Calculated properties

BiCsGeI6 in P312, No. 149 | r2SCAN with spin–orbit coupling | r2SCAN gap with SOC: 1.79 eV
CaSr2AsN in P4/mmm, No. 123 | r2SCAN+rVV10 shifted to the HSE06 gap | calculated absorption onset relative to the band gap: 0.06 eV | direct optical absorption onset E_onset at 10 μm⁻¹: 2.33 eV | direct contribution to the absorption coefficient at 589 nm: 4.4 per μm | maximum theoretical PV efficiency for a 0.5-micrometer-thick absorber (direct absorption only): 27.3 %
ZnGeAs2 in P-4m2, No. 115 | r2SCAN | volume per atom: 22.5 Å3/atom; vs observed: ZnGeAs2 (I-42d): volume = 22.40 Å³/atom (diffraction)
SrLiB2 in I4/mmm, No. 139, (101) surface plane | r2SCAN+rVV10 | E_vac − E_F: 2.62 eV
SnCuBr3 in C2/m, No. 12 | HSE06 | calculated energy gap: 2.57 eV
monoclinic CoAs2, (100) surface plane, outermost layer As, subsurface Co, from the bulk band edges | HSE06 | surface electron affinity χ: 4.74 eV
amorphous Hf82Al18 oxide | r2SCAN with HSE06's shift (remark: a learned potential made the glass) | calculated Tauc gap: 5.502 eV | refractive index (633 nm): 2.043
Sm2LiRbS4 in Cmcm, No. 63 | r2SCAN+rVV10 | electron effective mass along a: 0.29 mₑ | electron effective mass along [010]: 0.76 mₑ | electron mass parallel to the c-axis: 1.8 mₑ
Au2BaSiS3Se in C2, No. 5, C2 order with 50% unlike pairs | PBE0 | calculated energy gap: 2.40 eV
ordered Mg0.25Hg0.75Te in I-42m, No. 121, p-type transport | r2SCAN with spin–orbit coupling (remark: The undoped crystal's own electrons and holes change the coefficient by 10 μV/K or more up to 10¹⁸ per cm³ at 300 K, up to 10¹⁹ at 600 K and up to 10¹⁹ at 900 K, and the second set's often at heavier doping and lower temperature too. Those values, of which some even have their sign reversed, hang on the gap, and on giving electrons and holes the same relaxation time. r2SCAN usually makes a gap too narrow. HSE06 gives these bands a gap of 0.54 eV) | thermopower at 300 K for a doping level of 1e+18 cm⁻³: 442 μV/K | thermopower at 300 K for a doping level of 1e+19 cm⁻³: 266 μV/K | thermopower at 300 K for a doping level of 1e+20 cm⁻³: 103 μV/K | thermopower at 300 K for a doping level of 1e+21 cm⁻³: 31 μV/K
Er2OS2 in P21/c, No. 14, at 600 K | r2SCAN | cubic-to-harmonic force ratio in percent at classical thermal displacements: 22 | four-phonon percentage of the total scattering rate of heat-carrying phonons: 9 | percent of lattice heat conduction due to interband phonon tunneling: 16
anti-K2NiF4-type Ba4As2O | HSE06 | calculated smallest direct gap: 1.24 eV | calculated energy gap including spin-orbit interaction: 1.16 eV
FeMn3 in Immm, No. 71, double counting: fixed, bands: r2scan, kelvin: 600 | r2SCAN+DMFT at 600 K with a fixed double counting, paramagnetic, with an assumed rate for phonons | dc resistivity ρ at T = 600 K (DMFT): 69 micro-ohm cm | Seebeck coefficient S of the paramagnetic phase at T = 600 K from DMFT: -1 μV/K
KAgUCl6 in P-31c | r2SCAN+U | saturation magnetization: 0.081 T
Hf3Au2CuAl3 in P-62m, (10-10) surface, 11.6 Å film | LDA (remark: doubtful: it includes the strain energy of another functional's geometry) | surface energy σ: 2.34 J m⁻²
Pd9PtAu2 in P4/mmm | r2SCAN | Curie temperature: 219 K | mean-field estimate of the ordering temperature: 323 K | paramagnetic Curie–Weiss temperature: 283 K | spin wave (SW) bandwidth W_SW: 681 meV
MgCr2Sb2P4O16 in P-1, No. 2 | r2SCAN+U | magnitude of e²qQ/h at the Cr site: 10.4 MHz | highest-frequency Cr NQR line: 5.91 MHz | EFG tensor eigenvalue V_zz for Sb: -23.7 ×10²¹ V/m² | EFG asymmetry parameter η at the Sb site: 0.27 | magnitude of e²qQ/h at the Sb site: 311 MHz | highest-frequency Sb NQR line: 91.9 MHz
Pt2PdNb in Pmmn, No. 59 | r2SCAN | real part of the dielectric function at 633 nm: 12 | imaginary part of the dielectric function at 633 nm: 31
MgCa3Br2Cl6 in C2/m, No. 12 | r2SCAN+rVV10 shifted to the HSE06 gap | direct optical absorption onset E_onset at 1 μm⁻¹: 6.16 eV | calculated absorption onset relative to the band gap: 0.26 eV | direct optical absorption onset E_onset at 10 μm⁻¹: 6.97 eV | direct contribution to the absorption coefficient at 589 nm: 0.00 per μm | maximum theoretical PV efficiency for a 0.5-micrometer-thick absorber (direct absorption only): 0.0 %
Au4KRb2Cs in R-3m, No. 166 | HSE06 | calculated energy gap: 0.38 eV
Pd6Li5Ge in Cmmm, No. 65 | r2SCAN | Pd 4d projected DOS at the Fermi level (states/eV per Pd atom): 0.13 | Ge 4s projected DOS at the Fermi level (states/eV per Ge atom): 0.049 | Ge 4p projected DOS at the Fermi level (states/eV per Ge atom): 0.53
Ag2BaSiSeS3 in Cm, No. 8 | r2SCAN | average phonon frequency of the Ag atoms: 64 cm⁻¹ | average phonon frequency of the Ba atoms: 78 cm⁻¹ | average phonon frequency of the Si atoms: 383 cm⁻¹ | average phonon frequency of the Se atoms: 143 cm⁻¹ | average phonon frequency of the S atoms: 235 cm⁻¹
SnSe (010) (Cmcm)/cubic Rb2O (100) interface | r2SCAN+rVV10 | work of separation (WoS): 0.371 J m⁻² | minimum interfacial distance: 3.46 Å | dipole-induced potential shift at the interface: 2.45 eV
InZnTi3 in C2/m, No. 12 | r2SCAN | highest spin moment in any atom-centred sphere: 0.87 μB